[r²SCAN] Co2 Nb1 Zr2 in Immm: bulk modulus B = 160 GPa
[HSE06+SOC] ilmenite-type TiSnO3 in R-3, holes: 900 K Seebeck coefficient when doped to 1e+18 carriers per cubic centimeter = 532 μV/K, 900 K Seebeck coefficient when doped to 1e+19 carriers per cubic centimeter = 336 μV/K, 900 K Seebeck coefficient when doped to 1e+20 carriers per cubic centimeter = 155 μV/K
[HSE] Mn2 O6 Sb1 V1 in P21/c: electronic contribution to the dielectric constant = 4.48, n = 2.12, optical anisotropy Δn = 0.047, electronic zero-frequency reflectivity R(0) = 0.128, high-frequency polarizability α_∞ = 13.9 Å³ per formula unit
[r2SCAN+SOC] Cr2 Fe1 Ir1 in Pmmm: orbital moment μ_L of Fe for spins parallel to the a axis = 0.080 μB, Fe orbital magnetic moment (spin quantization axis along b) = 0.072 μB
[r²SCAN] Zn3SeS2 in Cc, at 300 K: frequency at which the normalised accumulated lattice thermal conductivity reaches 50% = 44 1/cm, frequency at which the normalised accumulated lattice thermal conductivity reaches 90% = 78 1/cm
[r²SCAN] Sr2PbO4 (strontium orthoplumbate) in Pbam: √⟨u_a²⟩ of O at 298 K = 0.084 Å, r.m.s. amplitude of vibration of oxygen parallel to the b axis at 298 K = 0.087 Å, rms thermal displacement of O atoms parallel to c at 298 K = 0.086 Å
[HSE] Cs2 O14 Pu3 Te2 in P-1: computed minimum direct band gap = 2.83 eV
[r2SCAN+rVV10] CsAuSe2 in Cmcm: average Bader charge of Cs = 0.83 e, average Bader charge of Au = 0.10 e, average Bader charge of Se = -0.46 e
[GGA-PBEsol] MgSiO3 (magnesium metasilicate) in R32: volume per atom = 9 Å^3/atom [measured: MgSiO3 (Pbca): volume = 10.40 Å³/atom (diffraction)]
[HSE] pyrite-type magnesium ditelluride: computed minimum direct band gap = 1.84 eV, computed band gap including spin-orbit coupling = 1.73 eV
[r2SCAN+rVV10] C15H7BBr4F2N2 in C2/c: formation enthalpy = -0.2 eV/atom
[r²SCAN] Co2 Mg1 Sc3 in P4/mmm: mass density = 4.17 g/cm3, signed distance to the hull of all other phases (positive above) = -5 meV per atom, E_coh = 4.13 eV/atom, density of states at the Fermi level = 0.34 per eV per atom
[r²SCAN] C1 Sc1 Se1 Y1 in P-6m2: N(E_F) = 0.016 per eV per atom
[r²SCAN] stannite copper zinc germanium selenide, self-trapped hole (remark: no self-trapped carrier was found): E_ST = 0.00 eV
[GGA-PBEsol] As1 K2 Mg2 P1 in P21/m, (2,2) superlattice: static k value = 12
[r2SCAN+rVV10] RhHfTe4 in P2/m: real dielectric function ε_1(633 nm) = 9.9, absorptive part ε_2 of the complex permittivity for 633 nm light = 15